Calculated properties

According to r²SCAN, NbSeBr (space group P-1) (no spin) has an E_f of -1.1 eV atom⁻¹.

At the r²SCAN level, monoclinic AcUO₄ (space group No. 12) shows a volumetric mass density of 9.91 g/cm3, an energy relative to competing phases of 30 meV per atom and a cohesive energy per atom of 7.10 eV atom⁻¹.

At the PBE level, tetragonal Zr₂N₂Te (space group No. 139) (compare: structure) shows a volume per atom (PBE) of 17.62 Å^3/atom and a ΔEf (PBE) of -1.340 eV atom⁻¹.

According to PET-MAD-S 1.6 (machine-learned potential), hexagonal Sc₃AlN₄ (space group No. 187) has an average volume per atom of 13 Å^3/atom.

At the r2SCAN+rVV10 level, NaLi4InO4 (space group Pmmn) shows an E_f of -1.8 eV atom⁻¹.

At the r2SCAN, at 0 K, by one route level, orthorhombic barium magnesium tetrafluoride (BaMgF₄) (space group No. 36) shows a spontaneous polarization Ps of 8.2 μC/cm2. Experimentally, BaMgF4 (Cmc21) has a spontaneous polarisation of 7.7 μC/cm².

At the the study of doping limits (r2SCAN, against HSE06's band edges) level, rhombohedral KAuH₂ (space group No. 166) shows an n-type doping limit below the conduction band minimum of -0.64 eV.

According to MS2, cubic TiAg₂In (space group No. 225) has a N(E) within ~0.2 eV of EF of 0.542 states/eV per atom and a mean Fermi velocity ⟨vF⟩ of 4.033 10⁵ m/s.

At the PBE level, orthorhombic SrPbRu₂O₆ (space group No. 44) shows a N(E) within ~0.4 eV of EF of 0.512 states/eV per atom, an electron spin polarization in an energy window around EF of -32.22 % and a maximum site-projected spin moment of 1.016 μ_B.

At the PET-OMAD-S (machine-learned potential) level, orthorhombic MoAg (space group No. 51) shows an average volume per atom of 16 Å^3/atom.

At the r2SCAN+rVV10 level, rhombohedral Na₃La₅Sb₆ (space group No. 146) shows a volumetric mass density of 5.46 g/cm3, an energy relative to competing phases of 139 meV per atom and a cohesive energy per atom of 4.06 eV atom⁻¹.

At the PBEsol level, tetragonal Ir₂RhPt (space group No. 139) shows an elastic Debye temperature θD of 410.8 K.

At the PBEsol level, rhombohedral MgZnTe₂ (space group No. 160) shows a Hill-averaged shear modulus GH of 16.14 GPa, a Young's modulus (Voigt–Reuss–Hill average) of 42.94 GPa, a C11 of 67.06 GPa, a C12 of 30.05 GPa and a C13 of 27.39 GPa.

At the r2SCAN+U level, KCrVF6 (space group P63mc) shows a highest magnetic moment on any atom of 2.36 μ_B, a magnetization of 0.00 T and an energy by which FM order is favored over the best competing order of -61.5 meV per magnetic atom.

According to vdW-DF-cx, a 2D sheet of WReO₆ has a calculated band gap of 0.0 eV.

At the PET-OMAD-S (machine-learned potential) level, tetragonal platinous sulfide (PtS) (space group No. 131) (at p = 7.5 GPa) shows a Hill-averaged shear modulus GH of 27.10 GPa, a Young's modulus (Voigt–Reuss–Hill average) of 77.26 GPa, a C11 of 212.2 GPa, a C12 of 99.52 GPa, a C13 of 182.7 GPa and a C33 of 387.8 GPa.

At the HSE06 level, tetragonal HoCuPF (space group No. 129) (remark: 4f levels left out) shows a calculated band gap of 0.0 eV.

At the an independent-particle absorption spectrum (r2SCAN, shifted to HSE06's gap) level, ZnGeP2S6 (space group R3) shows a birefringence at 589 nm of 0.491, a real part of the complex refractive index at 589 nm of 2.80 and a calculated offset of the absorption edge above Eg of 0.57 eV.

At the r²SCAN level, NaPd3O4 (space group Pm-3n) shows a volumetric mass density of 7.42 g/cm3, an energy relative to competing phases of -56 meV per atom, a cohesive energy per atom of 3.98 eV atom⁻¹ and an electronic DOS g(EF) of 0.31 per eV per atom.

At the r²SCAN level, rhombohedral LuCuO₂ (space group No. 166) shows an E_f of -2.6 eV atom⁻¹.

According to r²SCAN, LaAgSi2 (space group Cmcm) has an average volume per atom of 21 Å^3/atom.

At the r2SCAN+rVV10 level, monoclinic AgNO₃·H₂O (space group No. 5) shows a net spin moment of 0.0 μB per atom.

At the r²SCAN level, rocksalt hafnium(III) nitride (space group No. 225) shows an average volume per atom of 12 Å^3/atom. As measured, HfN (Fm-3m) has a volume of 11.53 Å³/atom (diffraction).

According to r²SCAN, K2Mg2BiSb (space group P4/nmm) (gap: HSE06, wavelength: 589, thickness: 500) has a calculated Kane parameter Ep for the transition across the lowest direct bandgap of 4.20 eV.

At the r²SCAN level, hexagonal Lu₂Ni₁₂P₇ (space group No. 174) shows a volumetric mass density of 8.39 g/cm3, an energy relative to competing phases of -8 meV per atom, a cohesive energy per atom of 5.00 eV atom⁻¹ and an electronic DOS g(EF) of 0.47 per eV per atom.

At the PW91 level, alpha-GeTe (space group R3m) (+2% biaxial strain in the (0001) plane) shows an orientationally averaged effective hole mass (harmonic average) of 0.245 m₀, an energy difference ΔE with respect to the unstrained lattice of 5.887 meV per atom and an average in-plane stress (tensile positive) of 1.677 GPa. As measured, GeTe (R3m) has a hole mass of 0.3 m_e (2e+20 carriers per cm³, density-of-states).

At the PET-OMAD-S (machine-learned potential) level, CdHgTe2 (space group R3m) shows a Hill-averaged shear modulus GH of 10.50 GPa, a Young's modulus (Voigt–Reuss–Hill average) of 28.89 GPa, a C11 of 57.62 GPa, a C12 of 31.96 GPa, a C13 of 27.38 GPa and a C33 of 60.81 GPa.

According to LDA, MgCu2-type BaRh₂ (in the BaPt₂ lattice) has a N(E) within ~0.2 eV of EF of 1.400 states/eV per atom.

At the PBEsol level, zincblende boron monophosphide (at p = 4 GPa) shows a cell parameter a of 4.487 angstrom, a volumetric mass density of 3.072 g/cm3, an average nearest-neighbor distance ⟨dNN⟩ of 1.943 angstrom, a shortest bond length from P to its first coordination sphere of 1.943 angstrom, a largest P–ligand distance in the first coordination shell of 1.943 angstrom and a ΔV/V of -2.240 %. Measurements on BP (sphalerite, F-43m) at ambient pressure find a density of 2.97 g/cm³ (theoretical (X-ray) density). Measurements on BP (zinc blende, F-43m) at ambient pressure find a = 4.536 Å (powder, X-ray diffraction).

At the r2SCAN+rVV10 level, ScSbCl6 (space group R3) shows a net spin moment of 0.0 μB per atom.

According to r²SCAN, monoclinic Cs₃NiO₃ (space group No. 12) has an E_f of -1.3 eV atom⁻¹.

At the r2SCAN0 level, SrMg2As2 (space group P-3m1) (on the lattice of SrMg2Sb2) shows a calculated band gap of 2.5 eV.